{"formula": "NiCuZnGa", "sg": "F-43m", "xc": "r²SCAN", "average Bader volume of Ni [Å3]": 12.6, "average Bader volume of Cu [Å3]": 12.0, "average Bader volume of Zn [Å3]": 11.5, "average Bader volume of Ga [Å3]": 12.7}
{"formula": "TiSn₂Se₆", "sg": "R3̄", "case": "keeping the TiSn₂S₆ lattice", "xc": "r2SCAN+D3(BJ)", "electronic density of states near the Fermi level (within about 0.2 eV) [states/eV per atom]": 0.185}
{"formula": "YGaN₂", "sg": "P4̄m2", "case": "-0.5% uniaxial deformation along [100]", "xc": "LDA", "mean atomic volume [Å³ per atom]": 14.0}
{"formula": "LuCoGa₅", "sg": "P4/mmm", "xc": "PBEsol", "calculated band gap Eg [eV]": 0.00, "observed": "band gap = 0 eV (a metal, no gap)"}
{"formula": "Mn₃PSe₈", "sg": "R3̄m", "xc": "r2SCAN+rVV10", "net magnetic moment μ [μ_B/atom]": 0.00}
{"formula": "NaPbZrVO6", "sg": "R3m", "case": "start: r²SCAN", "xc": "GW (G0W0@r2SCAN)", "calculated band gap Eg [eV]": 3.34}
{"formula": "CaNiIn₂", "sg": "Cmcm", "xc": "r²SCAN", "mass density [g/cm^3]": 6.49, "formation energy ΔEcp relative to the most competing phases [meV/atom]": 4, "cohesion energy [eV atom⁻¹]": 3.32, "density of states at the Fermi level [per eV per atom]": 0.46}
{"formula": "Ca₂Ga₂GeO₇", "sg": "P2₁", "xc": "r²SCAN", "elastic modulus c11 [GPa]": 159, "elastic modulus c12 [GPa]": 49.3, "elastic modulus c13 [GPa]": 52.6, "elastic modulus c22 [GPa]": 161, "elastic modulus c23 [GPa]": 82.0, "elastic modulus c33 [GPa]": 162}
{"formula": "K₂CaMgP₂", "sg": "Ibam", "xc": "r2SCAN+rVV10 shifted to the HSE06 gap", "n(0)": 2.37, "ε_inf": 5.61, "refractive index n (λ = 589 nm)": 2.63, "long-wavelength birefringence": 0.072, "Δn(589 nm)": 0.105, "direct optical absorption onset E_onset at 1 μm⁻¹ [eV]": 2.64}
{"formula": "W₃Rh₅", "sg": "Cmmm", "xc": "r²SCAN", "average Bader volume of W [Å3]": 13.7, "average Bader volume of Rh [Å3]": 14.8}
{"formula": "Pm-3m KTaO3(100) on Pm-3m SrTiO3(100)", "xc": "r2SCAN+rVV10", "separation work [J/m2]": 1.16, "minimum atom–atom distance between film and substrate [Å]": 2.03, "potential step due to the interface dipole [eV]": -2.65}
{"formula": "HfPdPtAu", "sg": "I4̄m2", "xc": "r²SCAN", "temperature coefficient of resistivity at 300 K [% per K]": 0.35, "resistivity ρ at T = 77 K [μΩ cm]": 1.6, "8 nm wire resistivity at 300 K along the best of three axes [μΩ cm]": 19, "current-weighted MFP at 300 K [nm]": 19, "Drude scattering time τ at 300 K [fs]": 25, "electronic thermal conductivity from the Wiedemann–Franz law at 300 K [W/(m K)]": 86}